First-principles data

TaNi3/InGaP2(110) interface; r2SCAN meta-GGA; interface energy 0.75 J/m^2
C8H14ClN3O4 (space group P-1, triclinic); r2SCAN+rVV10 shifted to the HSE06 gap; photon energy at which the direct absorption coefficient reaches 1 μm⁻¹ 4.89 eV; computed absorption onset relative to the band gap 0.14 eV; photon energy at which the direct absorption coefficient reaches 10 μm⁻¹ 5.52 eV; α_direct at λ = 589 nm 0.00 per μm; ideal solar cell efficiency η (thickness L = 0.5 μm, direct absorption) 0.0 %
zinc-blende BAs; r2SCAN0; C33 309 GPa; C44 168 GPa; C66 168 GPa; vs experimental value: C44 173 GPa (single crystal, 295 K, picosecond interferometry)
Cl6 In2 K1 Sc1 (space group R-3, rhombohedral); r2SCAN+rVV10; energy above the convex hull 16 meV/atom; crystal binding energy relative to isolated atoms 3.70 eV per atom; theoretical density 3.00 g/cm3
Ag2 Cu2 O3 (space group I41/amd, tetragonal); r2SCAN meta-GGA (remark: doubtful); magnetic moment 0.28 Bohr magnetons per atom
Cu1 Lu1 O3 (space group Cmc21, orthorhombic); r2SCAN+U; computed bandgap 0.37 eV
K2 Mn1 S6 U2 (space group C2/m, monoclinic); r2SCAN+rVV10; total DOS at the Fermi energy calculated with SOC 0.21 per eV per atom
beta-Bi2Ti4O11, +2% (001) biaxial strain, out-of-plane dimension fixed; DFT (PBEsol) (remark: without LO-TO splitting); highest optical phonon frequency at Γ 854 cm-1
C2 Hf3 N1 (space group P-3m1, trigonal); r2SCAN meta-GGA; Tc with μ* = 0.10 0.00 K; Tc with μ* = 0.16 0.00 K
F5 Fe1 Y1 (space group C2/c, monoclinic); a learned potential, harmonic, on a structure that the potential relaxed and DFT didn't; frequency of the softest zone-centre optic mode with a machine-learning interatomic potential (negative when imaginary) 45 cm-1; ω_max(Γ) (MLIP, no LO-TO splitting) 556 cm-1; lowest phonon frequency at cell-doubling wavevectors from a machine-learning potential (negative if imaginary) 31 cm-1; imaginary soft-mode frequency from an ML potential (most negative value, 0 if none) 0 cm-1; maximum phonon frequency (machine-learning potential) 606 cm-1; average phonon frequency from a machine-learning interatomic potential 257 cm-1
Co2 Hf4 In5 (space group P2/m, monoclinic); r2SCAN meta-GGA; electronic density of states at the Fermi level N(EF) 0.28 per eV per atom
Cl2 F4 Li1 Ru1 (space group P-421m, tetragonal); r2SCAN+SOC; orbital moment μL of Cl for spins parallel to the c axis 0.006 Bohr magnetons
alpha-quartz SiO2, C_Si–Mg_Si; HSE06 hybrid DFT (remark: the host may rearrange around C_Si–Mg_Si(+1); C_Si–Mg_Si can rearrange into a lower defect; the host may rearrange around Mg_Si(+1); a lower state of Mg_Si(+1) may be missing); pair binding energy (positive if bound) for C_Si^× + Mg_Si^• ⇌ (C_Si-Mg_Si)^• 1.59 eV
B3PAsSb (space group Imm2), at 3 GPa; WC; atomic volume 13.9 Å^3/atom
As2 Ni9 Zn1 (space group I4/mmm, tetragonal); r2SCAN meta-GGA; electron occupation of the 3d subshell per nickel atom 8.9; occupied Ni 3d band center relative to the Fermi level -2.03 eV; electron occupation of the 3d subshell per zinc atom 10; occupied Zn 3d band center relative to the Fermi level -7.40 eV; electron occupation of the 4s subshell per arsenic atom 1.7; occupied As 4s band center relative to the Fermi level -12.78 eV
Au1 F6 Mn1 (space group R-3, rhombohedral); r2SCAN meta-GGA; density of states within about 0.2 eV of the Fermi energy 0.460 states/eV per atom; spin polarisation in the vicinity of the Fermi level 100 %; largest local magnetic moment (spin contribution) 2.690 Bohr magnetons